We ran PBEsol, quasi-harmonic to first order, at constant pressure on Heusler AlPd2Sc and found that its heat capacity at constant pressure at 300 K by PBEsol is 98.0 J/(mol K). We ran PET-OMAD-S (machine-learned potential) on cadmium thiogallate (Ga2CdS4) (at 3 GPa) and found that its lowest optical phonon at the zone centre (negative if imaginary) is 81.29 cm⁻¹, its mean linear thermal expansion coefficient at 300 K is 6.501 10⁻⁶/K, its mean Grüneisen parameter at 300 K is 0.568, its heat capacity at constant pressure at 300 K is 156.52 J/(mol K) and its entropy at 298.15 K is 209.51 J/(mol K). In the lab, Ga2CdS4 (I-4) at ambient pressure shows a heat capacity of 162 J/(mol K) (300 K) and a standard entropy of 226.1 J/(mol K) (298 K, heat capacity integration). When CsCl-type CaHg [Pm-3m] is calculated with DFT-PBEsol, the mean linear thermal expansion coefficient at 300 K is 21.19 10⁻⁶/K, the mean Grüneisen parameter at 300 K is 1.699, the heat capacity at constant pressure at 300 K is 51.04 J/(mol K) and the entropy at 298.15 K is 95.84 J/(mol K). We ran self-consistent phonons (a learned potential corrected by r2SCAN+rVV10, on DFT's structure as the potential relaxed it when warm) on RbMgSb [P4/nmm] (temperature: 300) and found that its vibrational entropy at 300 K by SCPH in a potential corrected to r2SCAN is 124.8 J/(mol K) and its temperature from which it is stable by SCPH in a potential corrected to r2SCAN is 0.0 K. When anatase-type ZrO2 is calculated with DFT-PBEsol, the lowest optical phonon at the zone centre (negative if imaginary) is 128.2 cm⁻¹, the mean linear thermal expansion coefficient at 300 K is 1.190 10⁻⁶/K, the mean Grüneisen parameter at 300 K is 0.290, the heat capacity at constant pressure at 300 K is 57.48 J/(mol K) and the entropy at 298.15 K is 57.54 J/(mol K). Experimentally, ZrO2 (phase not stated) has a linear thermal expansion coefficient of 9.5 10⁻⁶/K (engineering ceramic), a heat capacity of 56.1 J/(mol K) (300 K, tabulated as constant-volume specific heat) and a standard entropy of 50.4 J/(mol K) (298 K). We ran DFT-PBEsol on ScLaO3 [P-6m2, no. 187] and found that its lowest optical phonon at the zone centre (negative if imaginary) is 109.1 cm⁻¹, its mean linear thermal expansion coefficient at 300 K is 8.122 10⁻⁶/K, its thermal expansion coefficient across the c axis at 300 K is 8.042 10⁻⁶/K, its thermal expansion coefficient along the c axis at 300 K is 8.282 10⁻⁶/K, its mean Grüneisen parameter at 300 K is 1.476 and its heat capacity at constant pressure at 300 K is 104.60 J/(mol K). We ran self-consistent phonons (a learned potential corrected by PBEsol, on DFT's structure as the potential relaxed it when warm) on MoNa2O4 [Fddd, no. 70] (temperature: 300) and found that its vibrational free energy at 300 K by SCPH in a potential corrected to PBEsol is 16.9 meV per atom and its vibrational entropy at 300 K by SCPH in a potential corrected to PBEsol is 182.7 J/(mol K). In the lab, MoNa2O4 (Fd-3m) shows a standard entropy of 159.7 J/(mol K) (298.15 K, evaluated compilation). We ran r2SCAN, harmonic on LaYO3 [R3c] and found that its ratio of the lowest phonon gap's upper edge to its lower (1 if there is no gap) by r2SCAN is 1.05, its zero-point energy by r2SCAN is 52.0 meV per atom and its vibrational entropy at 298 K by r2SCAN is 118.5 J/(mol K).